formula & space group & functional & result & experiment \\
\hline
cubic ordered BaMg$_{0.5}$Zn$_{0.5}$ & Fm$\bar{3}$m & r²SCAN & states at the Fermi level 0.73 per eV per atom & - \\
trigonal LaSiBr & P$\bar{3}$m1 & r2SCAN+rVV10 & formation energy -1.49 eV/atom & - \\
Cs3Cu2I5 & Pnma & LAK & volume 44.1 Å³/atom & volume = 42.61 Å³/atom (diffraction) \\
orthorhombic Al$_5$Pt$_2$Ba & Immm & PBEsol + spin-orbit coupling & root mean square Fermi speed 0.67 ×10⁶ m/s; coupling weighted logarithmic mean phonon energy 15 meV; coupling weighted root mean square phonon energy 20 meV; lambda times mean square phonon energy 170 meV²; phonon energy below which half of lambda lies 15 meV; highest phonon energy 57 meV & - \\